Calculated properties

RbP₃O₈ (space group Pc), (110) facet by r2SCAN (remark: perhaps lowered by a distortion) → γ_surf 0.45 J/m2
ScCm₂TaO₇ (space group Imma) by r2SCAN shifted to the HSE06 gap → a-axis refractive index at 589 nm 2.17, n (E ∥ b, λ = 589 nm) 2.12, refractive index n in the crystallographic c direction at λ = 589 nm 2.15
Ca₂Pt₅Be₄ (space group Fmmm) by r2SCAN → absorptive part of the interband relative permittivity at 0.5 eV 60, absorptive part of the interband relative permittivity at 0.75 eV 41, absorptive part of the interband relative permittivity at 1 eV 43, absorptive part of the interband relative permittivity at 1.25 eV 42, absorptive part of the interband relative permittivity at 1.5 eV 33, absorptive part of the interband relative permittivity at 2 eV 15
BeMgZn₂S₄ (space group P4̄2m), ε_biax = -1% in the (100) plane by PBEsol → minimum optical phonon frequency ω_min at the Γ point (imaginary modes negative) 89.49 cm-1, orientationally averaged electronic relative permittivity ε_r,∞ 5.434, directionally averaged long-wavelength refractive index 2.331
epsilon-FeSi (space group P213) by revTPSS → V/N 10.6 Å³ per atom
NbCr₂GaC₂ (space group P6₃/mmc), (101̄2) facet by r2SCAN → E_vac − E_F 4.06 eV
potassium hydrogen selenite (KHSeO₃) (space group P1̄) by HSE06 → computed energy band gap 5.78 eV
Rb2PdF6 (space group Fm-3m), interstitial Li by HSE06 (remark: further charges may be stable) → (+/0) defect level above the top of the valence band 3.50 eV, (+/0) defect level below the bottom of the conduction band 1.11 eV
SrMn₃(PO₄)₃ (space group Imma), absolute temperature 300 K by r2SCAN+U → ω at 50% κ_ph accumulation 59 cm-1, ω at 90% κ_ph accumulation 219 cm-1
SrZn₅ (space group F4̄3m) by rMS-RPBEl (remark: doubtful) → D(E) averaged from about 0.2 eV below to about 0.2 eV above E_F 0.421 states/eV per atom
B1 scandium monosulfide by r2SCAN+rVV10 → formation energy -2.15 eV per atom [experiment: formation enthalpy -413 kJ/mol (powder, 298 K, mass-loss Knudsen effusion)]
zinc metastannate (ZnSnO₃) (space group Pnma) by r2SCAN → C44 92.3 GPa, C55 92.9 GPa, C66 71.6 GPa
Fe₈Si (space group R3̄), (0001) facet by r2SCAN → E_vac − E_F 3.74 eV
cubic rubidium hexafluorogermanate by r2SCAN → B_0 21 GPa
Y₂Zn₃Ga₂ (space group C2/m) by r2SCAN → bare Drude plasma energy 4.51 eV, lowest bare plasma energy over all polarisations 3.97 eV, lowest plasmon frequency 13.69 eV, plasmonic quality factor −ε_1/ε_2 at 633 nm 0.04, solar absorptivity of the opaque material 43 %, daylight transmission at 10 nm thickness 25 %
Li2TiF6 (space group P42/mnm), holes by HSE06 + spin-orbit coupling → thermopower S with 1e+18 carriers/cm³ at 900 K 813 μV K⁻¹, thermopower S with 1e+19 carriers/cm³ at 900 K 614 μV K⁻¹, thermopower S with 1e+20 carriers/cm³ at 900 K 417 μV K⁻¹, thermopower S with 1e+21 carriers/cm³ at 900 K 226 μV K⁻¹